| Crystal | Symmetry | Case | experiment | Functional | Remark | Result |
|---|---|---|---|---|---|---|
| Ti3CN2 | Immm | - | - | r2SCAN | - | absorption of a small sphere in water (400 to 700 nm) 21 μm²/μm³; absorption of a small sphere in water (700 to 1350 nm) 11 μm²/μm³ |
| K3LiU3S8 | R-3m | - | - | r2SCAN+rVV10 | - | site moments (U) 1.91 μB |
| Hg2CrPaO6 | R-3 | - | - | r2SCAN+U shifted to the HSE06 gap | - | calculated onset above band gap 0.88 eV; onset of direct absorption at 10 per μm 4.16 eV; direct absorption at 589 nm 0.00 per μm; efficiency of an ideal solar cell 0.5 μm thick by direct absorption 4.0 % |
| K4CeAc3O8 | R-3m | - | - | r2SCAN+U | - | other spins edge below the valence band top 2.50 eV; other spins edge above the conduction band bottom 0.01 eV |
| Sc12Pt6Bi | Im-3 | - | - | r2SCAN | - | colour CIELAB (L*) 76; colour CIELAB (a*) -3; colour CIELAB (b*) 4; colour CIELAB (C*) 5 |
| Mn3Ga2O8 | C2/m | - | - | r2SCAN+U | - | vibrational free energy (50 K) 74 meV/atom; vibrational free energy (100 K) 73 meV/atom; vibrational free energy (200 K) 66 meV/atom; vibrational free energy (298 K) 53 meV/atom; vibrational free energy (600 K) -23 meV/atom; vibrational free energy (1000 K) -177 meV/atom |
| MoPd2Ge3 | Pmc21 | - | - | r2SCAN | - | volume 15.8 Å³/atom |
| Ca3Au2Sn3 | Cmcm | - | - | r2SCAN | - | electrons per atom (filled shells, Au 5d) 9.7; band centre from the Fermi level (filled shells, Au 5d) -4.90 eV; electrons per atom (filled shells, Sn 5s) 1.6; band centre from the Fermi level (filled shells, Sn 5s) -7.34 eV; electrons per atom (filled shells, Sn 5p) 3.6; band centre from the Fermi level (filled shells, Sn 5p) -2.33 eV |
| BaGeSe2 | Pmc21 | - | - | r2SCAN+rVV10 | - | electron mass (along b) 0.36 m_e; electron mass (along a) 0.50 m_e; electron mass (along c) 0.52 m_e |
| GdCr2Si2 | I4/mmm | (100) surface, 5.7 Å film | - | mBEEF | doubtful | density of states within about 0.2 eV of the Fermi level 0.678 states/eV per atom; spin polarisation near the Fermi level -1.93 %; largest spin moment on one atom 7.041 μB |
| PdPt2Au | R-3m | - | - | r2SCAN | - | states at the Fermi level 1.11 per eV per atom |
| HfTiNb | C2/m | - | - | r2SCAN | - | interband ε2 (3 eV) 16; interband ε2 (5 eV) 11 |
| Fe3Te2Se | Cmm2 | - | - | r2SCAN+rVV10 | - | mean electron mass 3.90 m_e |
| K3TlBr4 | I4/mmm | - | - | r2SCAN+rVV10 | - | field gradient Vzz (Tl) 2.30 ×10²¹ V/m²; field gradient's asymmetry (Tl) 0.00 |
| K3OCl | P4/mbm | - | - | M05 | - | calculated band gap 2.98 eV |
| ordered AgInTe0.5Se1.5 | C2 | substitutional F impurity at the Te site | - | HSE06 | - | transition level above valence band (+1/0) 0.92 eV; transition level below conduction band (+1/0) 0.01 eV |
| Rb2W2O3(O2)4·3H2O | P-1 | - | - | r2SCAN | - | elastic constant (C24) 3.6 GPa; elastic constant (C25) 1.3 GPa; elastic constant (C26) 2.1 GPa; elastic constant (C34) -0.5 GPa; elastic constant (C35) -3.2 GPa; elastic constant (C36) -0.3 GPa |
| MgZnMnO4 | Imma | - | - | HSE06 | - | calculated band gap 2.97 eV |
| Y2GeC | R-3m | - | - | r2SCAN | - | volume 20.8 Å³/atom |
| a-Al0.88Hf0.12O1.56 | - | - | - | r2SCAN+rVV10 | a learned potential made the glass | electronic dielectric constant 3.02; static dielectric constant 9.91 |
| Ge | - | Ta migration by the interstitial mechanism, diamond-cubic, charge +2, unpaired electrons: 3 | - | r2SCAN | - | migration barrier (in all three dimensions) 1.34 eV |
| LiCoAs | P4/nmm | - | - | r2SCAN with spin–orbit coupling | - | magnetic anisotropy constant 0.61 MJ/m³ |
| monoclinic BaBiO3 | C2/m | at 3 GPa | - | HSE06 | - | calculated band gap 0.95 eV |
| Cu2CoSnS4 | I-42m | - | - | r2SCAN+D4 | - | energy of formation -0.47 eV/atom |
| interface of Cd0.125Mg0.875Se0.875Te0.125 with CdS0.125Se0.875, strained to CdS0.125Se0.875 (001) | - | - | - | HSE06 with spin–orbit coupling | - | electron barrier from the first layer into the second -1.068 eV; hole barrier from the first layer into the second -0.258 eV; calculated first layer's gap 2.771 eV; calculated second layer's gap 1.446 eV |
| MnCoNi2 | P4/mmm | - | - | r2SCAN | - | colour CIELAB (L*) 81; colour CIELAB (a*) -6; colour CIELAB (b*) -2; colour CIELAB (C*) 6 |
| NpO2F2 | R-3m | - | - | r2SCAN+rVV10 | - | electrons per atom (filled shells, Np 6d) 1.5; band centre from the valence band top (filled shells, Np 6d) -4.26 eV; electrons per atom (filled shells, Np 5f) 3.7; band centre from the valence band top (filled shells, Np 5f) -1.95 eV; electrons per atom (filled shells, O 2p) 4.2; band centre from the valence band top (filled shells, O 2p) -3.05 eV |
| Y3Sc | Pmmn | - | - | r2SCAN | - | mean Bader charge (Y) 0.25 e; mean Bader charge (Sc) -0.74 e |
| CsCu2Br3 | Cmcm | conduction-band electrons | - | r2SCAN with spin–orbit coupling | - | Seebeck coefficient at 300 K (doping 1e+18 per cm³) -359 μV/K; Seebeck coefficient at 300 K (doping 1e+19 per cm³) -174 μV/K; Seebeck coefficient at 300 K (doping 1e+20 per cm³) -51 μV/K |
| ordered Ba0.8Ca0.2Te | R-3m | at 300 K | - | r2SCAN+rVV10 | - | lattice thermal conductivity within one 100 nm grain (a) 2.9 W/(m K); lattice thermal conductivity within one 100 nm grain (b) 2.9 W/(m K); lattice thermal conductivity within one 100 nm grain (c) 2.7 W/(m K) |
| Cd2ZnSe3 | Imm2 | at 300 K | Cd2ZnSe3 (alloy, P63mc): thermal conductivity 2.449 W/(m K) (295 K, photopyroelectric diffusivity and effusivity) | r2SCAN+rVV10 | - | lattice thermal conductivity 5.1 W/(m K); isotopically pure lattice thermal conductivity 5.2 W/(m K); lattice thermal conductivity in 100 nm grains 2.6 W/(m K); lattice thermal diffusivity 3.4 mm²/s; isochoric heat capacity 1.51 MJ/(m³ K); heat capacity weighted anharmonic linewidth percent of frequency 2.3 |
| Ta2MnCo | Fm-3m | - | - | r2SCAN | - | net moment 0.43 μB/atom |